Compound, Symmetry, System, experiment, Method, Remark, Result
SiGeCl4, Pmn21, (100) in-plane biaxial strain of +1%, -, r2SCAN+D3(BJ), -, softest optical mode frequency at q = 0 (negative if unstable) 11.90 1/cm
M-erbium tantalate, -, -, -, HSE, -, high-frequency dielectric constant 4.11; optical index n 2.03; birefringence 0.112; reflectivity below the band gap 0.115; electronic polarizability 8.72 Å³ per formula unit
barium magnesium sulfide Ba2MgS3, Pnma, n-type carriers, -, HSE06 with spin–orbit coupling, -, 600 K Seebeck coefficient when doped to 1e+18 carriers per cubic centimeter -490 μV K⁻¹; 600 K Seebeck coefficient when doped to 1e+19 carriers per cubic centimeter -295 μV K⁻¹; 600 K Seebeck coefficient when doped to 1e+20 carriers per cubic centimeter -121 μV K⁻¹
"crystalline Ti3ZrN4 gate electrode on a-HfSiO4, with 2 O/nm² at the interface", -, -, -, r²SCAN, a learned potential made the glass; this method failed its lab check, metal gate effective work function 4.493 eV
cubic ZrOS(110)/rhombohedral CaCN2(11-20) stack, -, -, -, r2SCAN+rVV10, -, work of separation 1.19 J m⁻²; shortest nearest-neighbour distance across the interface 2.20 angstrom; interfacial dipole shift 1.62 eV
Ba3SeS2, P-3m1, -, -, r2SCAN+rVV10, -, calculated E_g 2.37 eV
Sc2Co2Zn, Immm, "(100) surface, 5.9 Å film", -, MGGAC, -, workfunction 4.09 eV
silver aluminum selenide (AgAlSe2), P-4m2, (001) in-plane biaxial strain of -1.2%, unstrained AgAlSe2 (I-42d): band gap 2.55 eV, M06-SX, -, calculated minimum direct energy gap 2.078 eV
In5PSb4, Cmmm, at a pressure of 3 GPa, -, HSE, -, calculated E_g 0.00 eV
Hf8Pd3In intermetallic, P4/mmm, -, -, r²SCAN, -, "bare plasma frequency ω_pl 3.66 eV; square root of the mean-square Fermi velocity 3.88 ×10⁵ m/s; product of resistivity and mean free path 15.3 ×10⁻¹⁶ Ω m²; ħω_p,min 2.80 eV; plasma frequency along the direction where it is highest 4.02 eV; ρλ along the most favorable axis 12.5 ×10⁻¹⁶ Ω m²"
hafnium aluminum silicide Hf2AlSi, P21/m, -, -, r²SCAN, -, Hf-5d N(E_F) per eV per Hf atom 0.77; Al-3p N(E_F) per eV per Al atom 0.13; Si-3p N(E_F) per eV per Si atom 0.072
Zn2Ga5 intermetallic, R-3m, -, -, r²SCAN, -, unscreened plasma energy of the conduction electrons 9.15 eV; lowest-energy plasmon 13.34 eV; −ε′/ε″ (633 nm) 2.0; fraction of incident sunlight absorbed by an opaque specimen 13 %; T_vis of a 10 nm film 14 %; width of the photon-energy range with hyperbolic dispersion 0.00 eV
Nb3Mo2B12, R-3m, (0001) surface, -, r²SCAN, -, E_surf 2.86 J m⁻²
PdBiSb, P21/m, -, -, r2SCAN+rVV10, -, "bare plasma frequency ω_pl 5.03 eV; square root of the mean-square Fermi velocity 7.52 ×10⁵ m/s; product of resistivity and mean free path 15.6 ×10⁻¹⁶ Ω m²; ħω_p,min 4.50 eV; plasma frequency along the direction where it is highest 5.38 eV; ρλ along the most favorable axis 13.6 ×10⁻¹⁶ Ω m²"
CaMgSi, Pnma, "interstitial Mg, in the growth that favours it most", -, r2SCAN with HSE06 band edges, further charges may be stable, formation energy ΔE_f with the Fermi level at the center of the bandgap 2.70 eV
RbLi2SbI6, R-3, -, -, r2SCAN+rVV10, -, effective mass of electrons in the (001) plane 3.4 m0; m_e*[001] 4.0 m0